First-principles data

K$_2$ZrGe$_2$O$_6$ (C2/m); r²SCAN shifted to the HSE06 gap; long-wavelength limit of the optical refractive index n$_∞$: 1.84; high-frequency dielectric constant: 3.38; index of refraction n for 589 nm light: 1.88; optical birefringence (λ → ∞): 0.021; birefringence Δn at 589 nm: 0.023; Abbe no.: 34
KBiP4O12 (P21); r²SCAN shifted to the HSE06 gap; long-wavelength limit of the optical refractive index n$_∞$: 1.68; high-frequency dielectric constant: 2.81; index of refraction n for 589 nm light: 1.69; optical birefringence (λ → ∞): 0.006; birefringence Δn at 589 nm: 0.007; Abbe no.: 54
Li$_2$O (P4$_2$/mnm); r²SCAN shifted to the HSE06 gap; long-wavelength limit of the optical refractive index n$_∞$: 1.63; high-frequency dielectric constant: 2.64; index of refraction n for 589 nm light: 1.65; optical birefringence (λ → ∞): 0.120; birefringence Δn at 589 nm: 0.132; Abbe no.: 35; vs measured: Li2O (Fm-3m): refractive index = 1.644 (at 589 nm, handbook value), electronic permittivity = 2.68 (infrared reflectivity)
FeTi$_4$(PO$_4$)$_6$ (C2); r²SCAN+U shifted to the HSE06 gap; long-wavelength limit of the optical refractive index n$_∞$: 1.86; high-frequency dielectric constant: 3.46; index of refraction n for 589 nm light: 1.92; optical birefringence (λ → ∞): 0.006; birefringence Δn at 589 nm: 0.008; Abbe no.: 17
NaLiTeCl$_6$ (P$\bar{3}$1c); r²SCAN shifted to the HSE06 gap + SOC; long-wavelength limit of the optical refractive index n$_∞$: 2.05; high-frequency dielectric constant: 4.21; index of refraction n for 589 nm light: 2.17; optical birefringence (λ → ∞): 0.032; birefringence Δn at 589 nm: 0.037; Abbe no.: 11
In$_2$GeF$_6$ (Fm$\bar{3}$m); r²SCAN shifted to the HSE06 gap; long-wavelength limit of the optical refractive index n$_∞$: 1.75; high-frequency dielectric constant: 3.05; index of refraction n for 589 nm light: 1.80; Abbe no.: 20; photon energy at which the direct absorption coefficient reaches 1 μm⁻¹: 4.62 eV; calculated optical absorption onset relative to E$_g$: 0.12 eV
CeCdBr$_6$ (C2/m); r²SCAN+rVV10 shifted to the HSE06 gap; long-wavelength limit of the optical refractive index n$_∞$: 2.10; high-frequency dielectric constant: 4.40; index of refraction n for 589 nm light: 2.32; optical birefringence (λ → ∞): 0.098; birefringence Δn at 589 nm: 0.171; photon energy at which the direct absorption coefficient reaches 1 μm⁻¹: 2.47 eV
Ra2CuSi2O7 (P-421m); r²SCAN shifted to the HSE06 gap; long-wavelength limit of the optical refractive index n$_∞$: 1.70; high-frequency dielectric constant: 2.88; index of refraction n for 589 nm light: 1.72; optical birefringence (λ → ∞): 0.042; birefringence Δn at 589 nm: 0.055; Abbe no.: 37
K$_6$Po$_2$Se (Immm); r²SCAN shifted to the HSE06 gap + SOC; long-wavelength limit of the optical refractive index n$_∞$: 1.97; high-frequency dielectric constant: 3.86; index of refraction n for 589 nm light: 2.24; optical birefringence (λ → ∞): 0.004; birefringence Δn at 589 nm: 0.059; photon energy at which the direct absorption coefficient reaches 1 μm⁻¹: 2.00 eV
Mg2Si5N8 (Cc); r²SCAN shifted to the HSE06 gap; long-wavelength limit of the optical refractive index n$_∞$: 1.93; high-frequency dielectric constant: 3.73; index of refraction n for 589 nm light: 1.96; optical birefringence (λ → ∞): 0.023; birefringence Δn at 589 nm: 0.025; Abbe no.: 46
PbSO3 (P21/m); r²SCAN shifted to the HSE06 gap; long-wavelength limit of the optical refractive index n$_∞$: 2.04; high-frequency dielectric constant: 4.16; index of refraction n for 589 nm light: 2.09; optical birefringence (λ → ∞): 0.032; birefringence Δn at 589 nm: 0.035; Abbe no.: 28; vs measured: refractive index = 2.052 (at 589 nm, immersion liquids)
Zn$_2$SiO$_4$ (Pnma); r²SCAN shifted to the HSE06 gap; long-wavelength limit of the optical refractive index n$_∞$: 1.78; high-frequency dielectric constant: 3.17; index of refraction n for 589 nm light: 1.80; optical birefringence (λ → ∞): 0.028; birefringence Δn at 589 nm: 0.029; Abbe no.: 57; vs measured: Zn2SiO4 (rhombohedral, R-3): size of the birefringence = 0.02; Zn2SiO4 (willemite, R-3): refractive index = 1.691 (at 589 nm)
Y$_2$UO$_6$ (Immm); r²SCAN shifted to the HSE06 gap; long-wavelength limit of the optical refractive index n$_∞$: 2.26; high-frequency dielectric constant: 5.11; index of refraction n for 589 nm light: 2.35; optical birefringence (λ → ∞): 0.053; birefringence Δn at 589 nm: 0.057; Abbe no.: 17
Ba3ZnIrO6 (C2/c); r²SCAN shifted to the HSE06 gap; long-wavelength limit of the optical refractive index n$_∞$: 2.26; high-frequency dielectric constant: 5.12; index of refraction n for 589 nm light: 1.96; optical birefringence (λ → ∞): 0.326; birefringence Δn at 589 nm: 0.380; photon energy at which the direct absorption coefficient reaches 1 μm⁻¹: 1.51 eV
Rb$_2$Pb$_3$Br$_8$ (C2/m); r²SCAN+rVV10 shifted to the HSE06 gap; long-wavelength limit of the optical refractive index n$_∞$: 1.91; high-frequency dielectric constant: 3.66; index of refraction n for 589 nm light: 1.98; optical birefringence (λ → ∞): 0.019; birefringence Δn at 589 nm: 0.024; Abbe no.: 18
ordered SrI$_{0.5}$Cl$_{1.5}$ (Amm2); r²SCAN+rVV10 shifted to the HSE06 gap; long-wavelength limit of the optical refractive index n$_∞$: 1.69; high-frequency dielectric constant: 2.87; index of refraction n for 589 nm light: 1.72; optical birefringence (λ → ∞): 0.047; birefringence Δn at 589 nm: 0.052; Abbe no.: 35